## RhNiAl2 (P4/mmm), Fe substituting for Al (site 1 of 2), 1 in 12
hybrid DFT (HSE06) results
remark: doubtful: it includes the strain energy of another functional's geometry
substitution energy: 0.99 eV

## MoW4Ta (P-3m1)
BLYP results
density of states within about 0.2 eV of the Fermi level: 0.427 states/eV per atom

## DyRh2Ge2 (I4/mmm)
DFT (r2SCAN) results
resistivity times mean free path along worst axis: 20.9 ×10⁻¹⁶ Ω m²

## ZnC2O4·4H2O (P3121)
r2SCAN + spin-orbit coupling results
valence spin splitting: 0.00 meV
conduction spin splitting: 0.00 meV

## amorphous Hf19.9Si8.2La6.2O65.6
r2SCAN+rVV10 results
remark: a learned potential made the glass
mean Born charge (Hf): 4.83 e
mean Born charge (La): 4.19 e
mean Born charge (O): -2.30 e
mean Born charge (Si): 3.44 e

## TiNb2Ru3 (P-3m1), (10-10) surface, 3.8 Å film
hybrid DFT (HSE06) results
work function: 3.93 eV

## L12 PtFe3, biaxial ε∥ = +1.5%, (111) plane
MACE-MPA-0 (machine-learned potential) results
energy relative to the unstrained cell: 5.486 meV/atom
mean in-plane stress, positive in tension: 4.365 GPa

## TaRhSr4O8 (Cmmm), vacant O site, Wyckoff position 4i (0, 0.16, 0)
r2SCAN with HSE06 band edges results
remark: further charges may be stable
emission width at 300 K (electron capture at charge +1): 0.53 eV

## cubic antiperovskite Na3OCl(2 1 0) slab, Na2O-terminated, with NaCl beneath, from the bulk band edges
DFT (r2SCAN) results
surface ionization energy: 4.11 eV

## La2AgAu3Ge4 (P-4m2)
DFT (r2SCAN) results
absorption of a small sphere in water (400 to 700 nm): 15 μm²/μm³
absorption of a small sphere in water (700 to 1350 nm): 6.4 μm²/μm³

## KAg2SbS4 (I-42m), electrons
HSE06 + spin-orbit coupling results
highest power factor over relaxation time (300 K): 2.1 ×10¹⁰ W/(m K² s)
highest power factor over relaxation time (600 K): 5.5 ×10¹⁰ W/(m K² s)
highest power factor over relaxation time (900 K): 9.2 ×10¹⁰ W/(m K² s)

## ZrHf2P (Cmcm)
DFT (r2SCAN) results
field gradient Vzz (Hf): -3.88 ×10²¹ V/m²
field gradient's asymmetry (Hf): 0.50
quadrupole coupling size (Hf): 316 MHz
highest NQR line (Hf): 66.0 MHz
field gradient Vzz (Zr): 6.97 ×10²¹ V/m²
field gradient's asymmetry (Zr): 0.94

## Fe2YSi2 (I4/mmm)
DFT (r2SCAN) results
shear modulus: 72.8 GPa
Young's modulus: 184 GPa
Poisson ratio: 0.26
density: 5.47 g/cm³
hydrostatic bulk modulus: 130 GPa
universal anisotropy index: 0.42

## Al2CaBa2Sb4 (C2/m)
r2SCAN+rVV10 results
bulk modulus: 38 GPa

## SnBa2Ge2 (Cmmm)
DFT (r2SCAN) results
colour CIELAB (L*): 70
colour CIELAB (a*): -1
colour CIELAB (b*): 0.00
colour CIELAB (C*): 1

## Ti6C2N (P42/mnm)
HISS results
computed band gap: 0.00 eV

## Al3Pd2Ac (P6/mmm)
DFT (r2SCAN) results
mean Bader charge (Ac): 1.60 e
mean Bader charge (Pd): -1.86 e
mean Bader charge (Al): 0.71 e

## C14H12CuN4O4 (C2/c)
hybrid DFT (HSE06) results
sizes of the largest moments within atomic spheres (Cu): 0.73 μB

## Pt4Ta3 (I4/mmm)
DFT (r2SCAN) results
wavelength (dip in reflectance): 620 nm
reflectance (dip in reflectance): 46 %

## C26H37ClO6SSi (P1)
r2SCAN+rVV10 results
mean Bader charge (H): 0.03 e
mean Bader charge (Si): 2.98 e
mean Bader charge (C): 0.05 e
mean Bader charge (O): -1.28 e
mean Bader charge (S): 2.62 e
mean Bader charge (Cl): -0.22 e

## AlGaAg2Sc4 (R-3m)
DFT (r2SCAN) results
remark: metallic, and in good metals electrons carry most of the heat
bulk over shear modulus: 2.08
longitudinal sound speed: 5.24 km/s
transverse sound speed: 2.84 km/s
mean sound speed: 3.17 km/s
Debye temperature: 349 K
minimum lattice thermal conductivity: 0.83 W/(m K)

## NiPt4Co5 (Pmmm)
DFT (LDA) results
lowest optical phonon at the zone centre (negative if imaginary): 53.85 cm⁻¹

## NiRu2Ti (P4/mmm)
DFT (LDA) results
volume: 12.6 Å³ per atom

## orthorhombic K3SbS4
DFT (r2SCAN) results
Frohlich coupling (hole): 3.9
Frohlich coupling (electron): 3.0

## In4AlAs2Sb3 (Imm2)
hybrid DFT (HSE06) results
computed band gap: 0.42 eV

## cubic La2O3(110)/Cu3NbSe4(110) junction
r2SCAN+rVV10 results
work of separation: 0.95 J/m²
shortest distance across: 1.86 Å
interface dipole: -1.51 eV

## AuLiAg6Pt4 (I4/mmm)
MACE-MPA-0 (machine-learned potential) results
lowest optical phonon at the zone centre (negative if imaginary): 43.23 cm⁻¹

## GaHgSbTe (R3m), valence-band holes
r2SCAN + spin-orbit coupling results
remark: The undoped crystal's own electrons and holes change the coefficient by 10 μV/K or more up to 10¹⁸ per cm³ at 300 K, up to 10¹⁹ at 600 K and up to 10²⁰ at 900 K, and the second set's often at heavier doping and lower temperature too. Those values, of which some even have their sign reversed, hang on the gap, and on giving electrons and holes the same relaxation time. r2SCAN can close a real gap. HSE06 gives these bands a gap of 0.01 eV
highest power factor over relaxation time (with a coefficient of at least 100 microvolt per K, 300 K): 3.0 ×10¹⁰ W/(m K² s)
highest power factor over relaxation time (with a coefficient of at least 100 microvolt per K, 600 K): 12 ×10¹⁰ W/(m K² s)

## NaNd2OsO6 (P21/c)
DFT (r2SCAN) results
elastic constant (C46): -0.5 GPa

## clinopyroxene-type VLiO3
r2SCAN+rVV10 results
computed band gap: 3.42 eV
experiment: band gap 3.1 eV (powder, 295 K, diffuse reflectance)

## Mg3CaSiN4 (I41/a), Sm substituting for Ca, at the defect's most favorable μ limit
r2SCAN with HSE06 band edges results
remark: further charges may be stable
formation energy with Fermi level at valence band top (charge +1): -2.00 eV
formation energy with Fermi level at valence band top (charge 0): 1.18 eV
formation energy with Fermi level at valence band top (charge -1): 5.44 eV
formation energy with Fermi level at valence band top (charge -2): 9.53 eV

## TiNi2Na2S4 (C2/m)
DFT (r2SCAN) results
formation energy: -1.09 eV per atom